Simulation summary

Calculations on CuSn(BO3)2 in P-1 with r²SCAN+U yield a mean spins with what they induce (Cu) of 1 μB.

With r2SCAN meta-GGA, we obtain for ErSi (erbium monosilicide) in Cmcm a bulk modulus of 99 GPa.

With r²SCAN+U+rVV10, we obtain for RbNiBr3 in P63/mmc (remark: without LO-TO splitting) a highest zone-center phonon frequency of 226 cm⁻¹.

With r²SCAN with HSE06 band edges, we obtain for the point defect Vac_S in Mg2GeS4 in Pnma (8d site (0.17, 0.52, 0.25)) (remark: further charges may be stable) a zero phonon line (electron capture at charge +1) of 2.29 eV, a relaxation energy (electron capture at charge +1) of 1.07 eV, a mean phonon energy (electron capture at charge +1) of 33 meV, a lower bound on the Huang Rhys factor (electron capture at charge +1) of 32.4, a classical barrier to nonradiative capture (electron capture at charge +1) of 0.35 eV and an emission peak if radiative (electron capture at charge +1) of 1.22 eV.

With AMSET without the carriers' screening of phonons (r²SCAN's bands fitted to HSE06's, with spin-orbit coupling), we obtain for RhSbTe in P213 a share of polar phonons in the pure crystal's scattering of holes at 600 K of 83 %, a ratio of the best axis's peak power factor with holes at 600 K by AMSET to the worst axis's at that doping of 1.0, a peak power factor with holes at 600 K by AMSET along the best axis of 129.4 μW/(cm K²), a conductivity with 10¹⁹ holes per cm³ at 600 K by AMSET of 259 S/cm and a mobility with 10¹⁹ holes per cm³ at 600 K by AMSET of 162 cm²/(V s).

In experiments on Ni3U3Sb4 (I-43d), the band gap is 0.27 eV (Y3Au3Sb4 type, polycrystal, thermal gap from exp(Eg/2kT) above about 230 K, resistivity and Hall effect) and the band gap is 0.27 eV (Y3Au3Sb4 type, polycrystal, thermal gap from exp(Eg/2kT) fit above about 230 K, resistivity and Hall effect). With r2SCAN meta-GGA, we obtain for Ni3U3Sb4 in I-43d a theoretical least direct gap of 0.13 eV and a theoretical band gap with spin-orbit coupling of 0.12 eV.

Calculations on TiHfP2 in P-3m1 with r2SCAN meta-GGA yield a shear modulus of 93.6 GPa, a Young's modulus of 231 GPa, a Poisson ratio of 0.24, a density of 7.14 g/cm³, a hydrostatic bulk modulus of 145 GPa and a universal anisotropy index of 0.52.

With r²SCAN+rVV10, we obtain for K2PbGeCl6 in R3 a volume of 30 Å³ per atom.

With HSE06 hybrid DFT, we obtain for Co2MgP2 in I4/mmm a lowest optical phonon at the zone centre (negative if imaginary) of 182.4 cm⁻¹.

Calculations on CaMoO4(001)/ZnP2(001) with r²SCAN+rVV10 yield a work of separation of 0.616 J/m², a shortest distance across of 2.11 Å and an interface dipole of -0.525 eV.

With r²SCAN and r²SCAN+rVV10, we obtain for monoclinic germanium phosphide in C2/m a highest polar longitudinal frequency of 384 cm-1.

Calculations on InCr2Ti in P4/nmm with r2SCAN meta-GGA yield a largest atomic moment of 2.54 μB, a magnetisation of 0.00 T and a size of the spin polarisation at Fermi level of 0.00 %.

Calculations on a native vanadium interstitial in beta-vanadium pentoxide (Δμ from equilibrium with the host's decomposition products) with r²SCAN+rVV10 with HSE06 band edges yield a formation energy with Fermi level at valence band top (charge +5) of -9.15 eV, a formation energy with Fermi level at valence band top (charge +4) of -7.13 eV and a formation energy with Fermi level at valence band top (charge +2) of -2.62 eV.

With r2SCAN meta-GGA, we obtain for NiV6Sb in Pm-3 a mean spins with what they induce (V) of 0.64 μB.

Calculations on V2TiO6 in C2/m with r²SCAN+U yield a mean spins with what they induce (V) of 1 μB.

With r²SCAN with HSE06 band edges, we obtain for the point defect Ti_In in Ti2In2O7 in C2/m (remark: further charges may be stable) a zero phonon line (hole capture at charge 0) of 3.94 eV, a relaxation energy (hole capture at charge 0) of 0.91 eV, a mean phonon energy (hole capture at charge 0) of 83 meV, a lower bound on the Huang Rhys factor (hole capture at charge 0) of 11.0 and an emission peak if radiative (hole capture at charge 0) of 3.03 eV.

Calculations on Rh2Ni2Zr2HfAs4 in Pm with r2SCAN meta-GGA yield a states at the Fermi level of 0.68 per eV per atom.

Calculations on SnSbS2Br in P2_1/m with r²SCAN+rVV10 yield an electrons per atom (filled shells, S 3p) of 4.6, a band centre from the valence band top (filled shells, S 3p) of -2.83 eV, an electrons per atom (filled shells, Br 4p) of 5.4 and a band centre from the valence band top (filled shells, Br 4p) of -2.41 eV.

With r2SCAN meta-GGA, we obtain for Pd4CaSr in F-43m a field gradient Vzz (Sr) of 0.00 ×10²¹ V/m², a field gradient Vzz (Ca) of 0.00 ×10²¹ V/m², a field gradient Vzz (Pd) of -11.2 ×10²¹ V/m², a field gradient's asymmetry (Pd) of 0.00, a quadrupole coupling size (Pd) of 178 MHz and a highest NQR line (Pd) of 53.5 MHz.

With DFT (PBEsol), we obtain for Pb4Au3Ba2As in P-4m2 a bulk modulus of 54 GPa.

Calculations on In7MgBa12 in R-3 with r2SCAN meta-GGA yield a nearest neighbours (Mg–In) of 3.01 Å and a nearest neighbours (Ba–In) of 3.48 Å.

Calculations on Zn3SnS4 in P-43m with N12 yield a formation energy of -0.5 eV per atom.

With r2SCAN meta-GGA, we obtain for V2Ir3Pt in Cmmm an interband ε2 (0.5 eV) of 86, an interband ε2 (0.75 eV) of 66, an interband ε2 (1 eV) of 55, an interband ε2 (1.25 eV) of 54, an interband ε2 (1.5 eV) of 52 and an interband ε2 (2 eV) of 44.

As measured, KHF2 (I4/mcm) has a volume of 13.68 Å³/atom (diffraction). Calculations on tetragonal potassium bifluoride with PET-OMATPES (a learned potential that was trained on r²SCAN), at its own relaxed structure and not DFT's yield a volume of 13 Å³ per atom.